delta′-SrSiO3 (space group P21/c)
functional: r²SCAN
bulk modulus B$_0$: 86 GPa
experimental value: SrSiO3 (Pm-3m): bulk modulus 211 GPa (diamond-anvil cell P-V data)

Ra3Mn2RuO9 (space group R3m)
functional: r²SCAN+U shifted to the HSE06 gap
real part of the refractive index at 589 nm with the electric field perpendicular to c: 2.53
refractive index for 589 nm light polarised parallel to the c-axis: 2.85

Cd4Se3S (space group R3m)
functional: r²SCAN
highest principal lattice thermal conductivity (LTC) at room temperature from an r2SCAN phonon BTE calculation: 6.11 W/m·K

As3 Na1 Zn4 (space group R$\bar{3}$m, #166)
functional: r²SCAN
number of 3d electrons per zinc atom in filled states: 10
occupied Zn 3d band center relative to the valence band maximum: -7.57 eV
number of 4s electrons per arsenic atom in filled states: 1.8
occupied As 4s band center relative to the valence band maximum: -11.17 eV
number of 4p electrons per arsenic atom in filled states: 4.7
occupied As 4p band center relative to the valence band maximum: -2.99 eV

As1 O1 Ti1 Y1 (space group P4/nmm, #129)
functional: r²SCAN
ΔH$_f$: -2.23 eV per atom

Fe1 Ni6 Pt2 (space group C2/m, #12)
functional: r²SCAN
product of resistivity and electron mean free path along the least favourable axis: 11.8 ×10⁻¹⁶ Ω m²
transport spin polarization P$_t$: 60 %

Ba4O3 (space group P-43m)
functional: r²SCAN+rVV10
remark: without LO-TO splitting
highest Γ-point phonon frequency: 335 1/cm

F1 Li2 O2 Rh1 (space group P$\bar{3}$m1, #164)
functional: GGA-PBEsol
lowest optical phonon frequency at Γ (imaginary shown as negative): 112.2 1/cm
mean clamped-ion dielectric constant: 5.264
long-wavelength index of refraction (isotropic average): 2.294

Ga1 Se2 (space group P$\bar{1}$, #2)
functional: DD-RSH-CAM with spin-orbit coupling
calculated band gap: 1.72 eV

Al1 O6 Ta2 (space group P4$_2$/mnm, #136)
functional: r²SCAN+rVV10
largest atomic magnetic moment: 0.18 μB
magnetization: 0.00 T
energy of the lowest non-ferromagnetic order relative to the ferromagnetic state: -11 meV per magnetic atom

Mg5Al2Sn (space group I4/mcm)
functional: r²SCAN
bulk modulus B$_0$: 45 GPa

Al3 Au1 Hf3 Ir2 (space group P$\bar{6}$2m, #189)
functional: r²SCAN
C$_{11}$: 296 GPa
C$_{12}$: 118 GPa
C$_{13}$: 133 GPa
C$_{33}$: 223 GPa
C$_{44}$: 107 GPa